Computed values

Within DFT-r2SCAN, orthorhombic FeMoAs (Pnma) is found to have a V/N of 13.6 A^3/atom.
Within DFT-HSE06, triclinic Al2Ga3InAs2Sb4 (P1) (P1 atomic arrangement with 36% mixed pairs) is found to have a V/N of 27.8 A^3/atom.
Within r2SCAN+rVV10, La4InSb2 (I-42d) is found to have a V/N of 32.9 A^3/atom.
monoclinic PuBa2Rb3O6 (C2/m) was studied in DFT-r2SCAN, where its V/N equals 20.3 A^3/atom.
Within DFT-r2SCAN, tetragonal Ir5Ru3 (I-4m2) is found to have a V/N of 13.9 A^3/atom.
orthorhombic InNHCl (Pmn21) was studied in HSE06+D3, where its V/N equals 14.4 A^3/atom.
hexagonal Ni7Ge (P-6m2) was studied in DFT (LDA), where its V/N equals 10.3 A^3/atom.
Within DFT-r2SCAN, Ti2Zn3Sn (Pmmm) is found to have a V/N of 16.1 A^3/atom.
Within GAM, cubic RuNbLiSi (F-43m) is found to have a V/N of 13.2 A^3/atom.
rhombohedral SnGaF7 (R-3) was studied in r2SCAN+U+rVV10, where its V/N equals 12.3 A^3/atom.
Within DFT-r2SCAN, tetragonal Ir3CoLa2P4 (P-4m2) is found to have a V/N of 16.8 A^3/atom.
When NbC (Fm-3m) is measured, the volume is 11.16 Å³/atom (diffraction). rock-salt NbC (Fm-3m) was studied in DFT-PBEsol, where its V/N equals 11.0 A^3/atom.